DFT results

Q: What does AM05 give for aluminum oxide (P6_3/mmc) (at 12 GPa)?
A: The volume is 8.7 Å³ per atom.
When Al2O3 (R-3c) at ambient pressure is measured, the volume is 8.47 Å³/atom (diffraction).

Q: What does r2SCAN+U give for BaLa4Cr4TiO15 (Cmmm)?
A: The rigidity modulus is 116 GPa, the Young's modulus is 289 GPa, the transverse contraction ratio is 0.25, the volumetric mass density is 6.65 g/cm³, the incompressibility K is 194 GPa and the universal anisotropy is 0.05.

Q: What does r2SCAN meta-GGA give for double half-Heusler Ti2Ni2InSb?
A: The ab-plane effective electron mass is 0.93 m0 and the m_e* along c is 0.88 m0.

Q: What does r2SCAN meta-GGA give for Mg2HfPd8 (C2/m)?
A: The principal component of the electric field gradient at the magnesium site is -0.40 ×10²¹ V/m², the η_Q(Mg) is 0.58, the absolute value of eQV_zz/h at the magnesium nucleus is 1.93 MHz, the highest Mg NQR frequency is 0.547 MHz, the principal component of the electric field gradient at the hafnium site is 2.72 ×10²¹ V/m² and the η_Q(Hf) is 0.80.

Q: What does HSE06+SOC give for electrons in K2CuP (Cmcm)?
A: The maximum S²σ/τ at 300 K is 4.6 ×10¹⁰ W/(m K² s), the maximum S²σ/τ at 600 K is 16 ×10¹⁰ W/(m K² s) and the maximum S²σ/τ at 900 K is 32 ×10¹⁰ W/(m K² s).

Task: estimate the r2SCAN meta-GGA result for CaLa3In4 (P4/mmm).
Answer: K_0 48 GPa

Q: What does r2SCAN+SOC give for ilmenite-type TiSnO3 (R-3)?
A: The intrinsic S at T = 900 K (DOS scattering model) is 662 μV K⁻¹.

Task: estimate the r2SCAN meta-GGA result for ZrNbAs (I4/mmm).
Answer: g(E_F) 0.49 per eV per atom

Q: What does r2SCAN meta-GGA give for V2MnIr (F-43m)?
A: The ΔE_f is -0.50 eV per atom.

Q: What does r2SCAN with HSE06 band edges give for Cu-site Mg (Mg_Cu) in CBTS (P3_121) (in the growth that favours it most)?
A: The formation energy at the VBM for charge state +1 is -0.17 eV.

Task: estimate the PET-MAD-S 1.6 (machine-learned potential) result for CsRbSn2F6 (Amm2).
Answer: ΔE_f -2.71 eV per atom

Q: What does r2SCAN shifted to the HSE06 gap give for Cd2Si(P2O7)2 (C2/c)?
A: The refractive index extrapolated to infinite wavelength is 1.60, the ε_∞ is 2.57, the RI at 589 nm is 1.61, the double refraction at long wavelengths is 0.025, the optical anisotropy Δn (589 nm) is 0.026 and the Abbe number (ν_d) is 76.

Q: What does r2SCAN meta-GGA give for BeSnAsP (I2_12_12_1)?
A: The ε_∞ is 10.6, the lattice contribution to the permittivity ε_latt is 1.89, the refractive index is 3.26, the optical anisotropy Δn is 0.117, the below-gap reflectance is 0.282 and the electronic polarizability is 15.3 Å³ per formula unit.

Q: What does r2SCAN meta-GGA give for Ho2O2S (P-3m1)?
A: The static dielectric constant is 12.9.

Task: estimate the r2SCAN+rVV10 result for a-Hf-Al-Sr-O (cation ratio Hf:Al:Sr = 41:31:28) (remark: a learned potential made the glass).
Answer: gravimetric density 6.161 g/cm³, Young's modulus 105.573 GPa, average coordination number of the cations 5.774, mean bond length 2.187 angstrom and E_form -3.476 eV per atom

Q: What does r2SCAN meta-GGA give for Sc8CTe4S3 (R-3m)?
A: The average net Bader charge per Sc atom is 1.59 e, the average net Bader charge per C atom is -2.46 e, the average net Bader charge per Te atom is -1.30 e and the average net Bader charge per S atom is -1.69 e.

Task: estimate the r2SCAN meta-GGA result for BaPd2H4 (I4_1/a).
Answer: interband contribution to ε_2 at 3 eV 5.5 and interband contribution to ε_2 at 5 eV 4.0

Task: estimate the r2SCAN+rVV10 result for C14H16N2O2S4 (P21/c).
Answer: average net Bader charge per C atom 0.19 e, average net Bader charge per H atom 0.12 e, average net Bader charge per O atom -1.19 e, average net Bader charge per N atom -1.33 e and average net Bader charge per S atom 0.10 e

Q: What does r2SCAN meta-GGA give for NaCr3S5 (C2/m)?
A: The ΔE_f is -1.13 eV per atom.

Q: What does r2SCAN+rVV10 give for La6GeSe2S3 (C2/m)?
A: The g(E_F) is 0.39 per eV per atom.

Task: estimate the r2SCAN meta-GGA result for Sc3InS6 (R3).
Answer: α_e 1.53, electron-polaron binding energy E_b 68 meV, polaron mass for electrons 1.2 m0, dimensionless Fröhlich hole–phonon coupling constant 1.27, polaron binding energy E_p (holes) 57 meV and hole-polaron mass m_pol 0.87 m0

Task: estimate the HSE06+D3(BJ) result for a sheet of NiTe (two layers, parallel, Te over a deeper Te).
Answer: N(E) within ~0.2 eV of E_F 0.538 states/eV per atom

Task: estimate the r2SCAN+rVV10 result for I-42d ZnGeAs2(110) on F-43m SiGe(110).
Answer: interfacial separation energy per unit area 2.33 J m⁻² and shortest cross-interface distance d_min 2.36 angstrom

Task: estimate the r2SCAN meta-GGA result for the (001) facet of Y6AuS5 (C2/m) (terminated by half a plane of AuS2, with 3 Y beneath).
Answer: WF 4.04 eV